DFT results

| Compound | Symmetry | Method | Result | measured |
|---|---|---|---|---|
| CaMo(BO3)2 | C2/c, #15 | r2SCAN+U | magnitude of e²qQ/h at the Mo site 7.31 MHz; highest zero-field quadrupole resonance frequency of the Mo nuclei 1.96 MHz; electric field gradient V_zz at B 2.73 ×10²¹ V/m²; asymmetry parameter of the electric field gradient at B 0.06; magnitude of e²qQ/h at the B site 2.68 MHz; highest zero-field quadrupole resonance frequency of the B nuclei 1.34 MHz | - |
| C3H3CsN2O3S | P2_1/c, #14 | r2SCAN+rVV10 | magnitude of e²qQ/h at the S site 1.66 MHz; highest zero-field quadrupole resonance frequency of the S nuclei 0.876 MHz | - |
| C5H7BClNO2 | Pc | r2SCAN+rVV10 | magnitude of e²qQ/h at the N site 0.809 MHz; highest zero-field quadrupole resonance frequency of the N nuclei 0.663 MHz; electric field gradient V_zz at Cl 1.57 ×10²¹ V/m²; asymmetry parameter of the electric field gradient at Cl 0.71; magnitude of e²qQ/h at the Cl site 3.10 MHz; highest zero-field quadrupole resonance frequency of the Cl nuclei 1.67 MHz | - |
| CaGa2 | P6_3/mmc, #194 | DFT (r2SCAN) | magnitude of e²qQ/h at the Ga site 17.6 MHz; highest zero-field quadrupole resonance frequency of the Ga nuclei 8.79 MHz | quadrupole coupling = 18.3 MHz (for Ga, for ⁶⁹Ga, by nuclear magnetic resonance, on a powder) |
| SrPdZn6 | P4/mmm, #123 | DFT (r2SCAN) | magnitude of e²qQ/h at the Pd site 22.5 MHz; highest zero-field quadrupole resonance frequency of the Pd nuclei 6.74 MHz | - |
| BiMnO(AsO4) | P-1, #2 | r2SCAN+U | magnitude of e²qQ/h at the Mn site 20.7 MHz; highest zero-field quadrupole resonance frequency of the Mn nuclei 6.22 MHz; electric field gradient V_zz at As -2.95 ×10²¹ V/m²; asymmetry parameter of the electric field gradient at As 0.79; magnitude of e²qQ/h at the As site 22.2 MHz; highest zero-field quadrupole resonance frequency of the As nuclei 12.2 MHz | - |
| ScAuGa2 | Cmcm, #63 | DFT (r2SCAN) | magnitude of e²qQ/h at the Ga site 8.76 MHz; highest zero-field quadrupole resonance frequency of the Ga nuclei 4.50 MHz | - |
| Sr4Ca4Mg | I4/mmm, #139 | DFT (r2SCAN) | magnitude of e²qQ/h at the Ca site 0.220 MHz; highest zero-field quadrupole resonance frequency of the Ca nuclei 0.047 MHz; electric field gradient V_zz at Mg -0.44 ×10²¹ V/m²; asymmetry parameter of the electric field gradient at Mg 0.00; magnitude of e²qQ/h at the Mg site 2.13 MHz; highest zero-field quadrupole resonance frequency of the Mg nuclei 0.639 MHz | - |
| C10H9IO2S | P-1, #2 | r2SCAN+rVV10 | magnitude of e²qQ/h at the I site 1840 MHz; highest zero-field quadrupole resonance frequency of the I nuclei 552 MHz | - |
| NaLiSr2Br6 | R3, #146 | r2SCAN+rVV10 | magnitude of e²qQ/h at the Li site 0.0051 MHz; highest zero-field quadrupole resonance frequency of the Li nuclei 0.0025 MHz | - |
| BaPd2H4 | I41/a | DFT (r2SCAN) | magnitude of e²qQ/h at the Pd site 124 MHz; highest zero-field quadrupole resonance frequency of the Pd nuclei 36.9 MHz; electric field gradient V_zz at H 0.73 ×10²¹ V/m²; asymmetry parameter of the electric field gradient at H 0.59; magnitude of e²qQ/h at the H site 0.051 MHz; highest zero-field quadrupole resonance frequency of the H nuclei 0.046 MHz | - |
| Zn2NiMn3O8 | C2/m, #12 | r2SCAN+U | magnitude of e²qQ/h at the Ni site 9.01 MHz; highest zero-field quadrupole resonance frequency of the Ni nuclei 4.59 MHz | - |
| Bi2GaTaO7 | Imma, #74 | DFT (r2SCAN) | magnitude of e²qQ/h at the Ta site 1764 MHz; highest zero-field quadrupole resonance frequency of the Ta nuclei 375 MHz | - |
| Sr2Rh4SbAs3 | P-4m2, #115 | DFT (r2SCAN) | magnitude of e²qQ/h at the Sb site 287 MHz; highest zero-field quadrupole resonance frequency of the Sb nuclei 86.0 MHz | - |
| LaNiRh4Sn2 | R-3m, #166 | DFT (r2SCAN) | magnitude of e²qQ/h at the Ni site 14.2 MHz; highest zero-field quadrupole resonance frequency of the Ni nuclei 7.08 MHz; electric field gradient V_zz at Sn 9.45 ×10²¹ V/m²; asymmetry parameter of the electric field gradient at Sn 0.00 | - |
| Ac2NiMnO6 | C2/m | r2SCAN+U | magnitude of e²qQ/h at the Mn site 0.673 MHz; highest zero-field quadrupole resonance frequency of the Mn nuclei 0.193 MHz; electric field gradient V_zz at Ac -3.57 ×10²¹ V/m²; asymmetry parameter of the electric field gradient at Ac 1 | - |